Simulation summary

Hf3C2N (space group P-3m1) by r²SCAN => heat of formation -1.42 eV atom⁻¹
RhTaO4 (space group No. 109), holes by r2SCAN+SOC (remark: The undoped crystal's own electrons and holes change the coefficient by 10 μV/K or more up to 10¹⁸ per cm³ at 900 K, and the second set's often at heavier doping and lower temperature too. Those values hang on the gap, and on giving electrons and holes the same relaxation time. r2SCAN usually makes a gap too narrow. HSE06 gives these bands a gap of 2.72 eV) => maximum power factor per unit relaxation time (PF/τ) at 300 K 9.7 ×10¹⁰ W/(m K² s), maximum power factor per unit relaxation time (PF/τ) at 600 K 21 ×10¹⁰ W/(m K² s), maximum power factor per unit relaxation time (PF/τ) at 900 K 28 ×10¹⁰ W/(m K² s)
ZnMnTi(PO4)3 (space group No. 9), T = 300 K by r2SCAN+U => median mean free path (MFP) of heat-conducting phonons 0.83 nm, median velocity of the phonons responsible for heat conduction 1.7 km s⁻¹, median phonon lifetime (heat-carrying modes) 0.52 ps
NiCu3In2 (space group P-3m1) by GGA-PBEsol => heat of formation 0.00 eV atom⁻¹
Y5RuRh4H30 (space group No. 12), double counting: fixed, bands: pbesol, kelvin: 600 by PBEsol+DMFT at 600 K with a fixed double counting, paramagnetic => band gap of the paramagnetic state from DMFT 0.0 eV, largest persistent on-site moment along one axis in the paramagnetic DMFT solution 0.80 μB, largest single-axis instantaneous local moment from dynamical mean-field theory 1.49 μB
MgZrRhAl (space group No. 216), T = 600 K by r²SCAN => percentage ratio of third-order to harmonic forces under classical thermal sampling 16, percentage share of four-phonon interactions in the scattering of heat-conducting phonons 7, 100 × κC/(κP + κC) 6
Hf5TiN5 (space group No. 12), (100)-oriented surface, 9.4-Å-thick slab by HSEsol => computed band gap 0.00 eV
tetragonal lanthanum carbide by HSEsol => heat of formation -0.20 eV atom⁻¹ [experiment: formation enthalpy -17 kcal/mol (298 K)]
ErCoGa (space group No. 62) by r²SCAN => average Bader volume of Er 16.2 Å3, average Bader volume of Co 17.2 Å3, average Bader volume of Ga 19.2 Å3
MgPbTi2O6 (space group No. 25) by HSE06+BSE => exciton binding energy (lowest direct state) 0.746 eV, energy of the first bright exciton 3.907 eV, refractive index at λ = 589 nm from the Bethe–Salpeter equation 2.266
GaAlPSb (space group No. 115), at a pressure of 6 GPa by r²SCAN => min. optical phonon freq. at Γ (imag. as negative) 52.21 cm^-1, Tr(κL)/3 at 300 K 26.65 W/(m K), κph(300 K) perpendicular to the c axis 30.69 W/(m K), κL along the c axis at 300 K 18.57 W/(m K), Tr(κL)/3 at 300 K with zero isotopic mass variance 27.38 W/(m K)
CsKTe5 (space group No. 8) by r2SCAN+rVV10 => me* (25° from [101]) 0.084 m_e, me* (16° from [10−1]) 2.4 m_e, electron effective mass along b 3.1 m_e
Cu2HgSiS3Te (space group No. 8), Sb_Si center, substitution level 1/4 by GGA-PBEsol => energy of substitution 1.68 eV
Sc12In3Sn (space group No. 123) by r²SCAN => elastic shear modulus 41.3 GPa, Young's modulus 103 GPa, ν 0.24, ρ 4.50 g cm⁻³, bulk modulus 66.6 GPa, elastic anisotropy index Aᵁ 0.41
PdPtNi2Ge2 (space group P21/m), 2 + 2 superlattice by GGA-PBEsol => electronic density of states near the Fermi level (within about 0.4 eV) 0.246 states/eV per atom
lanthanum magnesium borate (LaMgB5O10) (space group No. 14) by r²SCAN => E_above_hull 0.0 meV atom⁻¹, cohesion energy 6.74 eV atom⁻¹, ρ 3.94 g cm⁻³
wurtzite-derived Mg2PN3, (100)-oriented surface, Mg-terminated, with N beneath by r²SCAN => depth of empty surface states below the conduction band minimum 1.59 eV, scalar surface stress ½ Tr f (positive if tensile) 2.0 N/m
RhSeBr (space group No. 11) by r2SCAN+rVV10 shifted to the HSE06 gap => refractive index n along [100] at λ = 589 nm 3.74, index of refraction at 589 nm for light polarized perpendicular to the ab-plane 4.05, real part of the refractive index for E ∥ b at 589 nm 4.09
ordered ZnTe0.5S0.5 (space group No. 8) by HSE => computed direct gap Eg^dir 2.11 eV
Mg2Cd3TeS4 (space group No. 119) by r2SCAN+rVV10 with HSE06 band edges => p-type doping limit above the VBM -0.40 eV, n-type Fermi-level limit below the conduction band edge -0.17 eV
Al2GeO4(OH)2 (space group C2/c) by r²SCAN => elastic constant C46 -11.6 GPa
CePdIn4 (space group No. 63) by r²SCAN => Pd-site Vzz 1.45 ×10²¹ V/m², electric field gradient asymmetry η at the palladium nucleus 0.24, Pd NQCC (absolute value) 23.2 MHz, highest Pd NQR frequency 6.88 MHz
film of TaN(11-20) [P-62m] on rhombohedral Bi3Se4(0001) by r2SCAN+rVV10 => smallest cross-interface atomic separation 2.97 Å
Ti2Cu3 (space group No. 63) by MACE-MPA-0 (machine-learned potential) => heat of formation -0.07 eV atom⁻¹ [experiment: Ti2Cu3 (P4/nmm): formation enthalpy -46.8 kJ/mol (calorimetry)]
Rh2AuGa2 (space group No. 127) by r²SCAN => heat of formation -0.48 eV atom⁻¹
perovskite NaSbO3 (space group Pnma), at 600 K by r²SCAN => median mean free path (MFP) of heat-conducting phonons 12 nm, median velocity of the phonons responsible for heat conduction 3.6 km s⁻¹, median phonon lifetime (heat-carrying modes) 3.2 ps
CsDyCdSe3 (space group No. 63) by RPBE (remark: 4f levels left out) => computed direct gap Eg^dir 2.15 eV [experiment: band gap 2.51 eV (single crystal, (001) face)]
LaFeSiN (space group No. 129) by r²SCAN => incompressibility 137 GPa
Sc2AgIn (space group No. 225) by r²SCAN => incompressibility 82 GPa
RbRuHCl6 (space group No. 2) by r2SCAN+rVV10 shifted to the HSE06 gap => refractive index at 589 nm in a direction 3° from the b axis 1.00, refractive index at 589 nm nearly parallel to a* 2.16, 589 nm index of refraction with vibration direction nearly normal to (001) 2.36
Cs5FeO4 (space group No. 14) by r2SCAN+U+rVV10 => average Bader volume of Cs 34.3 Å3, average Bader volume of Fe 9.7 Å3, average Bader volume of O 17.9 Å3
YMnO4 (space group No. 141) by r2SCAN+U => heat of formation -2.53 eV atom⁻¹